First-principles data

DFT-r2SCAN gives Na3Cu3P2 (R-3m) a calculated band gap of 0.55 eV.

DFT-HSE06 predicts that CsNpV2O8 (C2/m, monoclinic) has a calculated band gap of 2.60 eV.

DFT-r2SCAN predicts that La2Co3NiSi4 (P-4m2, tetragonal) has a calculated band gap of 0.00 eV.

r2SCANh predicts that perovskite sodium magnesium fluoride (Pnma, orthorhombic) has a calculated band gap of 9.17 eV.

DFT-r2SCAN predicts that Au8InGa2 (C2/m) has a calculated band gap of 0.00 eV.

DFT-HSE06 predicts that Cd3Y2O6 (R3m) has a calculated band gap of 2.39 eV.

DFT-r2SCAN predicts that Y4CPS2 (P2/m, monoclinic) has a calculated band gap of 0.00 eV.

DFT-HSE06 predicts that HgCdTe2 (R3m) has a calculated band gap of 0.59 eV.

In experiments on unstrained SrO (Fm-3m), the band gap is 6.0 eV. SG4 gives rock-salt SrO (Fm-3m) (+1% uniaxial strain along [110], other dimensions held) a calculated band gap of 3.13 eV.

DFT-HSE06 gives K3NaTe2O8 (P-3m1, trigonal) a calculated band gap of 4.51 eV.

Measurements on DyCu3S3 (trigonal, P-3) find a band gap of 1.6 eV (conductivity). DFT-HSE06 predicts that DyCu3S3 (R-3, rhombohedral) (remark: 4f levels left out) has a calculated band gap of 2.19 eV.

DFT-HSE06 gives Na2BaHgF8 (P2/m, monoclinic) a calculated band gap of 1.15 eV.

DFT-HSE06 gives BaCu2Te2 (I4/mmm, tetragonal) a calculated band gap of 0.76 eV.

HSEsol predicts that K3NaO2 (P-4m2, tetragonal) has a calculated band gap of 2.87 eV.

rVV10 gives Be2Br3I (Cm, monoclinic) (lattice parameters set to Be2Cl3I values) a calculated band gap of 4.23 eV.

DFT-HSE06 predicts that Cs2Sr2PBi (P4mm, tetragonal) (+1.5% (100) biaxial strain) has a calculated band gap of 1.41 eV.

DFT-r2SCAN gives HfFeSb (P-62m) a calculated band gap of 0.00 eV.

r2SCAN+rVV10 gives LiSnAs (R-3m, rhombohedral) a calculated band gap of 0.00 eV.

DFT-HSE06 predicts that copper(II) hexafluorozirconate (C2/m, monoclinic) has a calculated band gap of 4.78 eV.

DFT-HSE06 predicts that SrZnAsO (P-3m1, trigonal) has a calculated band gap of 0.73 eV.

In experiments on Ba2YNbO6 (Fm-3m), the band gap is 3.8 eV (powder, diffuse reflectance). DFT-HSE06 gives BYNO (Fm-3m, cubic) a calculated band gap of 4.50 eV.

As measured, MgGeO3 (Pbca) has an optical gap of 5.68 eV (polycrystal, 295 K, diffuse reflectance). DFT-HSE06 predicts that orthorhombic perovskite magnesium metagermanate has a calculated band gap of 4.99 eV.

rev-vdW-DF2 gives Pd3In2Sn3 (R-3m, rhombohedral) a calculated band gap of 0.00 eV.

As measured, Gd2MoO6 (C2/c) has a band gap of 3.28 eV (powder, absorption edge from reflection spectrum). DFT-r2SCAN gives Gd2MoO6 (I-42m, tetragonal) a calculated band gap of 3.85 eV.